[r²SCAN+rVV10] orthorhombic K₂PdBr₃Cl (Amm2, orthorhombic): magnetization M = 0.00 Bohr magnetons per atom
[r²SCAN] orthorhombic Lu₅Pt₂In₄ (Pbam, orthorhombic): volume = 22.9 Å³ per atom
[GGA-PBE] full-Heusler Fe₂CrSi: formation energy = -0.26 eV/atom
[r²SCAN] monoclinic Ru₂TaGe (C2/m, monoclinic): theoretical density = 12.87 g/cc, energy relative to competing phases = 21 meV/atom, cohesive energy = 6.52 eV/atom, DOS at E_F = 0.03 per eV per atom
[r²SCAN+rVV10] rhombohedral TlScS₂ (R3̄m, rhombohedral): volume = 22.9 Å³ per atom
[GGA-PBEsol] hexagonal TaVC₂ (P6̄m2, hexagonal): near-Fermi-level density of states (DOS, window half-width ≈ 0.2 eV) = 0.566 states/eV per atom, mean Fermi velocity ⟨v_F⟩ = 4.496 10⁵ m/s, isotropic shear modulus μ (Hill approximation) = 81.01 GPa, E_VRH = 220.1 GPa, polarization-averaged intraband plasma energy = 5.482 eV, Drude plasma frequency for light polarized in the basal plane = 4.708 eV
[PBEsol+DMFT at 600 K, paramagnetic] orthorhombic lanthanum manganite (LaMnO₃) (Pnma, orthorhombic), double counting: following, kelvin: 600: E_g (DMFT, paramagnetic) = 0.0 eV, DMFT long-time local moment along one axis in the paramagnetic state, maximum over sites = 3.9 μ_B, maximum DMFT instantaneous local moment √⟨m_z²⟩ = 3.99 μ_B [measured: LaMnO3 (orthorhombic perovskite, Pnma): band gap 1.3 eV]
[MACE-MPA-0 (machine-learned potential)] trigonal ZrSiC₂ (P3m1, trigonal) (remark: without LO-TO splitting): highest-frequency Γ mode without LO–TO splitting = 650 1/cm
[TPSS] cubic SrNbO₃: near-Fermi-level density of states (DOS, window half-width ≈ 0.2 eV) = 0.234 states/eV per atom
[MACE-MPA-0 (machine-learned potential)] cubic Mg₃PbS₄ (Pm3̄m, cubic): volume = 20.7 Å³ per atom
[GGA-PBEsol] AgRhO2 (R-3m): theoretical density = 8.421 g/cc, mean nearest-neighbor separation = 2.185 Å, cell parameter a = 2.989 Å, cell length c = 18.56 Å, average distance from the Ag site to its 6 nearest neighbors = 2.670 Å [measured: a = 3.069, c = 18.591 Å (powder X-ray diffraction)]
[PBEsol on HSE06 bands+SOC] rock-salt MgSe (Fm-3m), at 4.5 GPa: electron mobility (directional average, 300 K) = 178.4 cm²/(V s), direction-averaged hole drift mobility at 300 K = 32.83 cm²/(V s)
[r²SCAN] monoclinic Ca₂InOsO₆ (P2₁/c, monoclinic): theoretical density = 6.53 g/cc, cohesive energy = 5.42 eV/atom
[HSE] Hg3BeTe2Cl4 (P3m1): calculated energy gap = 3.93 eV
[HSE] orthorhombic TlPb₂F₅ (Cmcm, orthorhombic): calculated E_g^dir = 4.75 eV
[HSE06@PBE] CaSiO3 (R-3c): calculated minimum direct energy gap = 5.575 eV